Computed values

DFT (PBEsol) predicts that LiNbO2 (space group P63/mmc) has a softest optical mode frequency at q = 0 (negative if unstable) of 70.51 cm⁻¹, an average linear thermal expansion coefficient at 300 K of 11.02 ppm/°C, an in-plane (⊥ c) coefficient of linear thermal expansion at 300 K of 7.656 ppm/°C, a linear thermal expansion coefficient parallel to the c axis at 300 K of 17.73 ppm/°C, a Grüneisen coefficient at a temperature of 300 K of 1.585 and a constant-pressure heat capacity (Cp) at 300 K of 75.32 J/(mol K).

PET-OMat, harmonic (on a structure that the potential relaxed and DFT didn't) gives TaH (space group P6$_3$mc) (element: H) an edge ratio ν$_{high}$/ν$_{low}$ of the lowest-lying vibrational band gap predicted by an ML potential (1 for a gapless spectrum) of 7.43, an E$_{ZP}$ (ML potential) of 139.1 meV atom⁻¹, a vibrational entropy at 298 K by a learned potential of 44.0 J/(mol K), a constant-volume heat capacity C$_V$ at 298 K (MLIP, harmonic approximation) of 25.8 J/(mol K) and a MLIP-predicted mean hydrogen phonon frequency of 1385 cm⁻¹.

DFT (PBEsol) predicts that NbTiMo$_2$ (space group Cmmm) has a softest optical mode frequency at q = 0 (negative if unstable) of 94.20 cm⁻¹, an average linear thermal expansion coefficient at 300 K of 6.526 ppm/°C, a Grüneisen coefficient at a temperature of 300 K of 1.641, a constant-pressure heat capacity (Cp) at 300 K of 96.60 J/(mol K) and a third-law entropy at 298.15 K of 119.80 J/(mol K).

PET-OMAD-S (machine-learned potential) gives MgCd$_2$S$_3$ (space group P3m1) a softest optical mode frequency at q = 0 (negative if unstable) of 37.99 cm⁻¹, an average linear thermal expansion coefficient at 300 K of 4.168 ppm/°C, a Grüneisen coefficient at a temperature of 300 K of 0.462, a constant-pressure heat capacity (Cp) at 300 K of 137.10 J/(mol K) and a third-law entropy at 298.15 K of 199.38 J/(mol K).

DFT (PBEsol) gives HfNbC$_2$ (space group P4/mmm) an average linear thermal expansion coefficient at 300 K of 5.588 ppm/°C, a Grüneisen coefficient at a temperature of 300 K of 1.796, a constant-pressure heat capacity (Cp) at 300 K of 75.52 J/(mol K) and a third-law entropy at 298.15 K of 73.32 J/(mol K).

PET-OMat, harmonic, on a structure that the potential relaxed and DFT didn't gives MnCo$_2$B (space group Pnma) an edge ratio ν$_{high}$/ν$_{low}$ of the lowest-lying vibrational band gap predicted by an ML potential (1 for a gapless spectrum) of 1.43, an E$_{ZP}$ (ML potential) of 53.4 meV atom⁻¹ and a vibrational entropy at 298 K by a learned potential of 89.6 J/(mol K).

DFT (PBEsol) predicts that Li2O (space group Fm-3m) has an average linear thermal expansion coefficient at 300 K of 19.61 ppm/°C, a Grüneisen coefficient at a temperature of 300 K of 1.357, a constant-pressure heat capacity (Cp) at 300 K of 53.67 J/(mol K) and a third-law entropy at 298.15 K of 36.42 J/(mol K). Measurements on it find a linear thermal expansion coefficient of 33.6 10⁻⁶/K (298 to 1273 K), a heat capacity of 54.1 J/(mol K) (298 K) and a standard entropy of 37.6 J/(mol K) (298 K).

DFT (PBEsol) predicts that NbO (space group Pm$\bar{3}$m) (under an applied pressure of 1.5 GPa) has a softest optical mode frequency at q = 0 (negative if unstable) of 166.4 cm⁻¹, an average linear thermal expansion coefficient at 300 K of 4.708 ppm/°C, a Grüneisen coefficient at a temperature of 300 K of 1.411, a constant-pressure heat capacity (Cp) at 300 K of 40.26 J/(mol K) and a third-law entropy at 298.15 K of 39.24 J/(mol K). In the lab, NbO (Pm-3m) at ambient pressure shows a linear thermal expansion coefficient of 4.8 10⁻⁶/K (295 to 1123 K, quoted in a table), a heat capacity of 9.86 cal/(mol K) (298 K) and a standard entropy of 48.1 J/(mol K) (298 K).

PBEsol, harmonic predicts that K$_3$W$_2$Co$_4$As$_6$ (space group I4/mmm) has an edge ratio ν$_{high}$/ν$_{low}$ of the lowest-frequency vibrational band gap calculated with PBEsol (1 if no gap opens) of 1, a ZPE (PBEsol) of 33.3 meV atom⁻¹ and a harmonic lattice entropy at 298 K from PBEsol phonons of 488 J/(mol K).

PET-OMAD-S (machine-learned potential) gives L21 TiRu$_2$Al a softest optical mode frequency at q = 0 (negative if unstable) of 213.5 cm⁻¹, an average linear thermal expansion coefficient at 300 K of 7.865 ppm/°C, a Grüneisen coefficient at a temperature of 300 K of 1.745, a constant-pressure heat capacity (Cp) at 300 K of 91.20 J/(mol K) and a third-law entropy at 298.15 K of 103.56 J/(mol K).

PET-OMAD-S (machine-learned potential) predicts that ordered Ga$_{0.5}$Al$_{0.5}$Sb (space group R3m) has a third-law entropy at 298.15 K of 71.52 J/(mol K).

DFT (PBEsol) predicts that NaCl-type CaSe has an average linear thermal expansion coefficient at 300 K of 14.62 ppm/°C, a Grüneisen coefficient at a temperature of 300 K of 1.466, a constant-pressure heat capacity (Cp) at 300 K of 48.48 J/(mol K) and a third-law entropy at 298.15 K of 69.86 J/(mol K). Experimentally, it has a heat capacity of 11.5 cal/(mol K) (298.15 K) and a standard entropy of 67 J/(mol K) (B1, 298.15 K).